DFT results

crystal & space group & system & lab value & functional & remark & result \\
\hline
ordered Ge$_{0.625}$Si$_{0.375}$ & Pm, no. 6 & +3.6% biaxial strain in the (001) plane, other dimensions held & - & r²SCAN+rVV10 & - & calculated E$_{g}$ (direct) 0.297 eV \\
Sr$_{2}$Pb$_{2}$Mg$_{2}$P$_{2}$BiSb & Cm, no. 8 & - & - & HSE12 & - & calculated E$_{g}$ (direct) 1.080 eV \\
H$_{3}$S$_{2}$ & P1, no. 1 & at 1.5 GPa & - & r²SCAN50 & - & calculated E$_{g}$ (direct) 7.929 eV \\
HgZn3O4 & P-4m2 & - & - & r²SCAN0 & - & calculated E$_{g}$ (direct) 1.929 eV \\
KICl2 & P63/mmc & - & - & DD-RSH-CAM & - & calculated E$_{g}$ (direct) 5.411 eV \\
RbKLiAs & P2$_{1}$/m, no. 11 & - & - & DFT (PBEsol) & - & calculated E$_{g}$ (direct) 0.874 eV \\
zinc metaborate & C2/c, no. 15 & - & - & HISS & - & calculated E$_{g}$ (direct) 8.050 eV; directionally averaged hole effective mass (harmonic mean) 1.422 m_0; G$_{VRH}$ 68.26 GPa; Hill-averaged Young's modulus 170.3 GPa; polycrystalline Poisson's ratio ν (Hill average) 0.248; longitudinal sound velocity v$_{l}$ (polycrystalline) 6.749 km/s \\
KSbI4 & C2/m & -0.75% biaxial strain in the (100) plane & - & DD-RSH-CAM & - & calculated E$_{g}$ (direct) 2.821 eV \\
Cu4HfTe4 & I-42m & - & - & hybrid DFT (HSE06) & - & calculated E$_{g}$ (direct) 2.302 eV \\
CsHSe$_{3}$ & P2$_{1}$, no. 4 & - & - & DFT (r2SCAN) & - & calculated E$_{g}$ (direct) 1.596 eV \\
vanadium(V) sulfide & P2$_{1}$/m, no. 11 & +1% biaxial strain in the (001) plane & - & r²SCAN+rVV10 & doubtful: the gap is so narrow that the bands may be crossed or inverted & calculated E$_{g}$ (direct) 0.091 eV \\
ZrSnPt$_{2}$Se$_{8}$ & P1, no. 1 & +2% biaxial strain in the (001) plane & - & evGW@r²SCAN & - & calculated E$_{g}$ (direct) 1.710 eV \\
beta-indium(II) selenide & P6$_{3}$/mmc, no. 194 & at 0.5 GPa & InSe (P63/mmc) at ambient pressure: band gap = 1.34 eV (12 K, photoluminescence) & GLLB-SC & - & calculated E$_{g}$ (direct) 1.108 eV \\
Li$_{6}$NI$_{3}$ & P-3m1, no. 164 & - & - & DD-RSH-CAM & - & calculated E$_{g}$ (direct) 3.720 eV \\
WTeO6 & Cmmm & -1.6% biaxial strain in the (100) plane & - & PBE0@PBE & - & calculated E$_{g}$ (direct) 3.828 eV \\
MgZn$_{4}$S$_{3}$Te$_{2}$ (11-20) & R3m, no. 160 & 4.0 Å film & - & hybrid DFT (HSE06) & - & calculated E$_{g}$ (direct) 3.801 eV \\
Ge$_{2}$O$_{3}$ & R-3, no. 148 & free-standing 2D crystal, 1 layer & - & rev-vdW-DF2 & - & calculated E$_{g}$ (direct) 3.735 eV \\
magnesium metasilicate & P2$_{1}$/c, no. 14 & - & MgSiO3 (enstatite, Pbca): band gap = 8.8 eV (300 K, normal-incidence specular reflectance) & DD-PBE0 & - & calculated E$_{g}$ (direct) 8.542 eV \\
AuCuSeS$_{3}$ & P2$_{1}$/m, no. 11 & - & - & HSE03+SOC & - & calculated E$_{g}$ (direct) 1.528 eV; directionally averaged hole effective mass (harmonic mean) 1.042 m_0 \\
CHN & I4mm, no. 107 & - & - & optB88-vdW & - & calculated E$_{g}$ (direct) 6.572 eV \\
K$_{4}$Ta$_{3}$NbO$_{12}$ & Im-3m, no. 229 & +2% biaxial strain in the (111) plane, other dimensions held & - & hybrid DFT (HSE06) & - & calculated E$_{g}$ (direct) 3.194 eV; total energy per atom referenced to zero strain 14.24 meV per atom; half-trace of the in-plane stress tensor (compression negative) 9.028 GPa \\
alpha′-digallium trisulfide & Cc, no. 9 & +3.38% shear strain between [001] and [010] & unstrained Ga2S3 (Cc): band gap = 3.4 eV & r²SCAN0 & - & calculated E$_{g}$ (direct) 3.947 eV \\
CoCl3 & P-31m & sheet, 1 layer & - & rVV10 & - & calculated E$_{g}$ (direct) 1.207 eV \\
ZrPtSn & F-43m & +3% uniaxial strain along [001] & - & DSH & - & calculated E$_{g}$ (direct) 1.670 eV \\
Ba$_{4}$N$_{2}$HI & R-3m, no. 166 & - & - & r²SCANh & - & calculated E$_{g}$ (direct) 2.020 eV \\
Li$_{5}$PS & P4/mmm, no. 123 & -0.8% uniaxial strain along [001] & - & hybrid DFT (HSE06) & - & calculated E$_{g}$ (direct) 2.866 eV \\
Ba2MgV2O8 & R-3m & - & - & hybrid DFT (HSE06) & - & calculated E$_{g}$ (direct) 5.501 eV \\
In$_{2}$Ga$_{2}$STe$_{3}$ & P3m1, no. 156 & - & - & MN12-SX & - & calculated E$_{g}$ (direct) 0.768 eV \\
V$_{2}$WO$_{8}$ & P1, no. 1 & - & - & hybrid DFT (HSE06) & - & calculated E$_{g}$ (direct) 2.961 eV; median of the energy distribution of optical transitions 6.511 eV \\
magnesium metavanadate & C2/m, no. 12 & - & - & hybrid DFT (HSE06) & doubtful: a label or description may not fit the structure that was computed & calculated E$_{g}$ (direct) 4.340 eV \\
CsHBrI & Pm, no. 6 & - & - & DFT (LDA) & - & calculated E$_{g}$ (direct) 3.831 eV \\
Ga$_{2}$Al$_{3}$PAs$_{4}$ & Imm2, no. 44 & - & - & TASK & - & calculated E$_{g}$ (direct) 2.240 eV \\